Simulation summary

| formula | space group | functional | formation energy [eV/atom] | measured |
|---|---|---|---|---|
| osmium antimonide OsSb₂ | Pnnm | RPBE | 0.03 | formation enthalpy = -22.2 kJ/mol (powder, high-temperature direct synthesis calorimetry) |
| lanthanum ruthenium silicide LaRu₃Si₂ | P6/mmm | r2SCAN meta-GGA | -0.69 | - |
| NbSb₃O₇ | P1̄ | HSE06 hybrid DFT | -1.70 | - |
| Al₂Si₂O₇ | P2₁/c | r²SCAN0 | -3.18 | Al2Si2O7 (metakaolinite): formation enthalpy = -792.7 kcal/mol (298 K) |
| intermetallic TiNbMnFe | F4̄3m | r2SCAN meta-GGA | -0.08 | - |
| Bi₇Cu₈AuP₁₆Se₄₈ | C2 | HSE06+D3 | -0.20 | - |
| cesium rubidium lutetium iodide CsRb₂LuI₆ | R3 | r2SCAN meta-GGA | -1.81 | - |
| thallium indium iodide Tl₃In₂I₅ | C2/m | r²SCAN+rVV10 | -0.61 | - |
| rubidium indium bromide Rb₂InBr₅ | P4/mmm | DFT (PBEsol) | -1.44 | - |
| cesium tin phosphide Cs₅SnP₃ | C2/m | r2SCAN meta-GGA | -0.39 | - |
| chromium technetium oxide Cr₂TcO₆ | P4₂/mnm | r²SCAN+U | -2.05 | - |
| ordered CaSn₀.₅Ge₀.₅ | P2₁/m | r2SCAN meta-GGA | -0.74 | - |
| intermetallic HfAg | P4/nmm | RPBE | -0.10 | - |
| intermetallic Pd₄NiAu | P4/mmm | HSE06 hybrid DFT | -0.17 | - |
| Ba3MgMn6Cu2As6Te2 | Imm2 | r2SCAN meta-GGA | -0.84 | - |
| Al₂Mg₂S₂Se₃ | P3̄m1 | rVV10 | -1.19 | - |